First-principles data

formula  space group  method  remark  result  measured
antimony telluride iodide  P3m1  r2SCAN+rVV10  -  maximum eigenvalue of the hole effective-mass tensor 0.70 m_0; energy separation between the highest and second-highest valence bands at the VBM k-point 1.23 eV; closest approach in energy of the next band to the lowest conduction band in the vicinity of the CBM 0.36 eV; minimum VB1–VB2 splitting over states near the VBM 1.08 eV; max(m$_{e}$*, m$_{h}$*) over all directions 0.78 m_0; heavier of the conduction- and valence-band DOS masses 1.50 m_0  -
tetragonal double perovskite strontium zinc tungstate  -  r2SCAN meta-GGA  -  maximum eigenvalue of the hole effective-mass tensor 1.76 m_0; energy separation between the highest and second-highest valence bands at the VBM k-point 0.06 eV; closest approach in energy of the next band to the lowest conduction band in the vicinity of the CBM 0.41 eV; minimum VB1–VB2 splitting over states near the VBM 0.00 eV  -
Ba$_{2}$HgWO$_{6}$  R-3  r2SCAN meta-GGA  -  maximum eigenvalue of the hole effective-mass tensor 0.82 m_0; energy separation between the highest and second-highest valence bands at the VBM k-point 0.03 eV; closest approach in energy of the next band to the lowest conduction band in the vicinity of the CBM 0.75 eV; minimum VB1–VB2 splitting over states near the VBM 0.00 eV; absolute CBM offset between spin channels 0.00 eV; depth of the highest opposite-spin valence state below the valence band maximum 0.00 eV  -
Cs$_{3}$TlCl$_{4}$  Pm-3m  r2SCAN meta-GGA  -  maximum eigenvalue of the hole effective-mass tensor 0.808 m_0; energy separation between the highest and second-highest valence bands at the VBM k-point 0.92 eV; mean effective mass m* of the heavier charge carrier 0.85 m_0; average effective mass m* of the heavier charge carrier relative to that of the lighter one 1.05  -
Tl4SiO4  I41/a  r2SCAN meta-GGA  -  maximum eigenvalue of the hole effective-mass tensor 3.68 m_0; energy separation between the highest and second-highest valence bands at the VBM k-point 0.41 eV; closest approach in energy of the next band to the lowest conduction band in the vicinity of the CBM 0.13 eV; minimum VB1–VB2 splitting over states near the VBM 0.24 eV; absolute CBM offset between spin channels 0.00 eV; depth of the highest opposite-spin valence state below the valence band maximum 0.00 eV  -
orthorhombic germanium(II) sulfide  -  r2SCAN+rVV10  -  maximum eigenvalue of the hole effective-mass tensor 1.82 m_0; energy separation between the highest and second-highest valence bands at the VBM k-point 0.95 eV; closest approach in energy of the next band to the lowest conduction band in the vicinity of the CBM 0.00 eV; minimum VB1–VB2 splitting over states near the VBM 0.56 eV; absolute CBM offset between spin channels 0.00 eV; depth of the highest opposite-spin valence state below the valence band maximum 0.00 eV  hole mass = 2.44 m_e (orthorhombic layered, along c, 77 K, ARPES)
MgAl2Te4  R-3m  r2SCAN+rVV10  or more  maximum eigenvalue of the hole effective-mass tensor 50 m_0  -
NaMgSb  Pnma  r2SCAN+rVV10  -  maximum eigenvalue of the hole effective-mass tensor 2.24 m_0; energy separation between the highest and second-highest valence bands at the VBM k-point 0.19 eV; closest approach in energy of the next band to the lowest conduction band in the vicinity of the CBM 0.00 eV; minimum VB1–VB2 splitting over states near the VBM 0.02 eV; mean effective mass m* of the heavier charge carrier 0.59 m_0  -
Ac$_{2}$BeSnO$_{6}$  R-3  r2SCAN meta-GGA  -  maximum eigenvalue of the hole effective-mass tensor 2.05 m_0; energy separation between the highest and second-highest valence bands at the VBM k-point 0.63 eV; closest approach in energy of the next band to the lowest conduction band in the vicinity of the CBM 0.38 eV; minimum VB1–VB2 splitting over states near the VBM 0.07 eV; absolute CBM offset between spin channels 0.00 eV; depth of the highest opposite-spin valence state below the valence band maximum 0.00 eV  -
TlBa$_{2}$BiS$_{4}$  P2/c  r2SCAN+rVV10  -  maximum eigenvalue of the hole effective-mass tensor 4.91 m_0; energy separation between the highest and second-highest valence bands at the VBM k-point 0.28 eV; closest approach in energy of the next band to the lowest conduction band in the vicinity of the CBM 0.00 eV; minimum VB1–VB2 splitting over states near the VBM 0.06 eV; mean effective mass m* of the heavier charge carrier 0.51 m_0  -
Hg$_{3}$In$_{2}$Se$_{6}$  R3  r2SCAN+rVV10  -  maximum eigenvalue of the hole effective-mass tensor 2.32 m_0; energy separation between the highest and second-highest valence bands at the VBM k-point 0.01 eV; closest approach in energy of the next band to the lowest conduction band in the vicinity of the CBM 1.38 eV; minimum VB1–VB2 splitting over states near the VBM 0.00 eV; absolute CBM offset between spin channels 0.00 eV; depth of the highest opposite-spin valence state below the valence band maximum 0.00 eV  -
Rb$_{2}$BiInBr$_{6}$  P-1  r2SCAN+rVV10  -  maximum eigenvalue of the hole effective-mass tensor 0.31 m_0; energy separation between the highest and second-highest valence bands at the VBM k-point 2.38 eV; closest approach in energy of the next band to the lowest conduction band in the vicinity of the CBM 0.11 eV; minimum VB1–VB2 splitting over states near the VBM 2.22 eV; mean effective mass m* of the heavier charge carrier 0.30 m_0  -
Na$_{2}$Pd$_{3}$O$_{4}$  Immm  r2SCAN meta-GGA  -  maximum eigenvalue of the hole effective-mass tensor 22.58 m_0; energy separation between the highest and second-highest valence bands at the VBM k-point 1.03 eV; closest approach in energy of the next band to the lowest conduction band in the vicinity of the CBM 0.72 eV; minimum VB1–VB2 splitting over states near the VBM 0.73 eV; mean effective mass m* of the heavier charge carrier 2.14 m_0  -
Pb$_{2}$HgBr$_{6}$  P-1  r2SCAN meta-GGA  -  maximum eigenvalue of the hole effective-mass tensor 4.84 m_0; hole DOS mass 2.59 m_0; energy separation between the highest and second-highest valence bands at the VBM k-point 0.39 eV; minimum VB1–VB2 splitting over states near the VBM 0.19 eV  -
8H-zinc(II) sulfide  -  r2SCAN meta-GGA  -  maximum eigenvalue of the hole effective-mass tensor 1.29 m_0; energy separation between the highest and second-highest valence bands at the VBM k-point 0.00 eV; closest approach in energy of the next band to the lowest conduction band in the vicinity of the CBM 0.43 eV; minimum VB1–VB2 splitting over states near the VBM 0.00 eV; mean effective mass m* of the heavier charge carrier 1.13 m_0; average effective mass m* of the heavier charge carrier relative to that of the lighter one 5.50  ZnS (phase not stated): hole mass = 0.59 m_e
CdI2-type silicon(IV) sulfide  -  r2SCAN+rVV10  -  maximum eigenvalue of the hole effective-mass tensor 4.39 m_0; energy separation between the highest and second-highest valence bands at the VBM k-point 0.22 eV; closest approach in energy of the next band to the lowest conduction band in the vicinity of the CBM 3.51 eV; minimum VB1–VB2 splitting over states near the VBM 0.10 eV  -
Pb$_{2}$CrS$_{2}$Br$_{2}$  I4/mmm  r2SCAN+rVV10  -  maximum eigenvalue of the hole effective-mass tensor 6.01 m_0; energy separation between the highest and second-highest valence bands at the VBM k-point 0.82 eV; closest approach in energy of the next band to the lowest conduction band in the vicinity of the CBM 0.36 eV; minimum VB1–VB2 splitting over states near the VBM 0.73 eV  -
Sr3BeO4  R-3c  r2SCAN meta-GGA  -  maximum eigenvalue of the hole effective-mass tensor 3.69 m_0; energy separation between the highest and second-highest valence bands at the VBM k-point 0.00 eV; closest approach in energy of the next band to the lowest conduction band in the vicinity of the CBM 1.09 eV; minimum VB1–VB2 splitting over states near the VBM 0.00 eV; absolute CBM offset between spin channels 0.00 eV; depth of the highest opposite-spin valence state below the valence band maximum 0.00 eV  -
cubic perovskite rubidium tribromoplumbate  -  r2SCAN+rVV10  -  maximum eigenvalue of the hole effective-mass tensor 0.17 m_0; energy separation between the highest and second-highest valence bands at the VBM k-point 1.87 eV; closest approach in energy of the next band to the lowest conduction band in the vicinity of the CBM 0.00 eV; minimum VB1–VB2 splitting over states near the VBM 1.77 eV  -
magnesium telluride  P6$_{3}$/mmc  r2SCAN+rVV10  -  maximum eigenvalue of the hole effective-mass tensor 0.65 m_0; energy separation between the highest and second-highest valence bands at the VBM k-point 1.06 eV; closest approach in energy of the next band to the lowest conduction band in the vicinity of the CBM 1.21 eV; minimum VB1–VB2 splitting over states near the VBM 0.95 eV  -
AcMgSnH  P3m1  r2SCAN+rVV10  -  maximum eigenvalue of the hole effective-mass tensor 1.09 m_0; energy separation between the highest and second-highest valence bands at the VBM k-point 0.91 eV; closest approach in energy of the next band to the lowest conduction band in the vicinity of the CBM 1.56 eV; minimum VB1–VB2 splitting over states near the VBM 0.77 eV; mean effective mass m* of the heavier charge carrier 0.91 m_0; electron vs. hole anisotropy contrast 3.4  -
NiMn4S5  I4/m  r2SCAN+rVV10  -  maximum eigenvalue of the hole effective-mass tensor 0.48 m_0; energy separation between the highest and second-highest valence bands at the VBM k-point 0.01 eV; closest approach in energy of the next band to the lowest conduction band in the vicinity of the CBM 0.01 eV; minimum VB1–VB2 splitting over states near the VBM 0.01 eV  -
GaAlSe2  R3m  r2SCAN+rVV10  -  maximum eigenvalue of the hole effective-mass tensor 2.13 m_0; energy separation between the highest and second-highest valence bands at the VBM k-point 1.04 eV; closest approach in energy of the next band to the lowest conduction band in the vicinity of the CBM 0.77 eV; minimum VB1–VB2 splitting over states near the VBM 0.96 eV; absolute CBM offset between spin channels 0.00 eV; depth of the highest opposite-spin valence state below the valence band maximum 0.00 eV  -
brannerite-type zinc metavanadate  -  r2SCAN meta-GGA  -  maximum eigenvalue of the hole effective-mass tensor 3.78 m_0; energy separation between the highest and second-highest valence bands at the VBM k-point 0.87 eV; closest approach in energy of the next band to the lowest conduction band in the vicinity of the CBM 0.02 eV; minimum VB1–VB2 splitting over states near the VBM 0.54 eV; absolute CBM offset between spin channels 0.00 eV; depth of the highest opposite-spin valence state below the valence band maximum 0.00 eV  -